DFT results

r2SCAN+U gives BCrMgO₄ [Pnma, orthorhombic] (T = 600 K) a median free path (heat carriers) of 20 nm, a median speed (heat carriers) of 4.9 km/s and a median lifetime (heat carriers) of 3.8 ps.

r2SCAN gives AsNi₅Pt₆ [Immm, orthorhombic] a nearest neighbours (Ni–Pt) of 2.57 Å and a nearest neighbours (Pt–As) of 2.63 Å.

r2SCAN+rVV10 gives Tl2BiPuS4 [P2/m] an electrons per atom (filled shells, Pu 6d) of 2.0, an electrons per atom (filled shells, Pu 5f) of 5.3, a band centre from the valence band top (filled shells, Pu 5f) of -0.51 eV, an electrons per atom (filled shells, S 3p) of 4.6 and a band centre from the valence band top (filled shells, S 3p) of -2.84 eV.

r2SCAN shifted to the HSE06 gap gives OSY [Cmce, orthorhombic] a refractive index at 589 nm (along a) of 2.15, a refractive index at 589 nm (along b) of 2.51 and a refractive index at 589 nm (along c) of 2.52.

r2SCAN predicts that H₇IrMg₂ [R-3m, rhombohedral] has a volume of 10.1 Å³ per atom.

HSE06 gives KSmTe₂ [R-3m, rhombohedral] (remark: 4f levels left out) a calculated band gap of 1.86 eV.

HSE06 predicts that delta-AuSn (-0.5% [11-20] uniaxial strain) has a lowest optical phonon at the zone centre (negative if imaginary) of 50.51 cm⁻¹.

DD-RSH-CAM gives O vacancy in Ti3SnO8 [Immm] (site 4i at 0 0 0.31) (remark: further charges may be stable; By its imaginary polar vibration the perfect crystal would distort at 0 K, and these numbers are for the undistorted form) a transition level above valence band (+2/+1) of 3.61 eV.

r2SCAN predicts that Au₄KSn₆ [Fddd, orthorhombic] has a nearest neighbours (Au–Sn) of 2.81 Å and a nearest neighbours (K–Sn) of 3.57 Å.

r2SCAN predicts that Ag₃AlGa [Cmcm, orthorhombic] has a mean Bader basin volume (Ag) of 18.7 Å³, a mean Bader basin volume (Ga) of 17.3 Å³ and a mean Bader basin volume (Al) of 10.7 Å³.

In the lab, SnTe (Fm-3m) shows a volume of 31.11 Å³/atom (diffraction). PBEsol predicts that rock-salt SnTe [Fm-3m] has a volume of 30.8 Å³ per atom.

SevenNet-0 (machine-learned potential) gives AgCl₆I [Fm-3m, cubic] an energy of formation of -0.28 eV per atom.

HSE06 predicts that AlBS₃ [Cc, monoclinic] has a calculated least direct gap of 3.80 eV.

r2SCAN+rVV10 gives C6H10N4O6 [C2/c] a hole mass (at 7° from the normal to the ab plane) of 4.3 m_e and a hole mass (along b) of 20 m_e.

r2SCAN + spin-orbit coupling gives Fe₂MnTi [P4/mmm, tetragonal] an orbital moments (spins along c, Ti) of -0.015 μB.

r2SCAN predicts that Cu₂RuY₄Zn [R-3m, rhombohedral] has a quadrupole coupling size (Cu) of 1.26 MHz, a highest NQR line (Cu) of 0.631 MHz, a field gradient Vzz (Zn) of -0.75 ×10²¹ V/m², a field gradient's asymmetry (Zn) of 0.00, a quadrupole coupling size (Zn) of 2.21 MHz and a highest NQR line (Zn) of 0.662 MHz.

r2SCAN predicts that Ag₃AuZn₂ [C2/m, monoclinic] has an electrons per atom (filled shells, Ag 4d) of 9.9, a band centre from the Fermi level (filled shells, Ag 4d) of -4.94 eV, an electrons per atom (filled shells, Au 5d) of 9.8, a band centre from the Fermi level (filled shells, Au 5d) of -4.76 eV, an electrons per atom (filled shells, Zn 3d) of 10 and a band centre from the Fermi level (filled shells, Zn 3d) of -7.64 eV.

In the lab, AgI3O9Pd (P-1) shows a volume of 15.61 Å³/atom (173 K, diffraction). r2SCAN gives AgI₃O₉Pd [P-1, triclinic] a volume of 15.8 Å³ per atom.

r2SCAN+rVV10 and r2SCAN gives Ba₃S₅Ti [I4/mcm, tetragonal] a strongest infrared line of 462 cm-1, a strongest infrared line's intensity of 1023 km/mol, a total infrared intensity of 3660 km/mol and a highest polar longitudinal frequency of 500 cm-1.

r2SCAN predicts that Ca8Rh3Pt2 [Cmmm] has an absorption of a small sphere in water (400 to 700 nm) of 29 μm²/μm³ and an absorption of a small sphere in water (700 to 1350 nm) of 6.4 μm²/μm³.

r2SCAN predicts that CuGe2SiP4 [I-42m] has a nearest neighbours (Cu–P) of 2.26 Å, a nearest neighbours (Si–P) of 2.26 Å and a nearest neighbours (Ge–P) of 2.38 Å.

r2SCAN+U, at the ground state's structure gives GdLiN₄Si₂ [I-4, tetragonal] an estimated depth of Ce³⁺'s 5d level below the conduction band of 0.73 eV.

When unstrained YVO4 (I41/amd) is measured, the size of the birefringence is 0.2268 (single crystal, at 589 nm, positive uniaxial). When unstrained YVO4 (tetragonal, I41/amd) is measured, the refractive index is 2.1 (single crystal, average index). PBEsol predicts that wakefieldite (yttrium vanadate) (-3% isotropic strain within the (001) plane) has a lowest optical phonon at the zone centre (negative if imaginary) of -32.26 cm⁻¹, a mean electronic relative permittivity of 4.414, a long-wavelength refractive index (mean over directions) of 2.101 and a birefringence (extraordinary less ordinary index) of 0.199.

r2SCAN gives CrCs₂H₆Na [P-3m1, trigonal] a bulk over shear modulus of 1.59, a longitudinal sound speed of 2.69 km/s, a transverse sound speed of 1.57 km/s, a mean sound speed of 1.75 km/s, a Debye temperature of 193 K and a minimum lattice thermal conductivity of 0.45 W/(m K).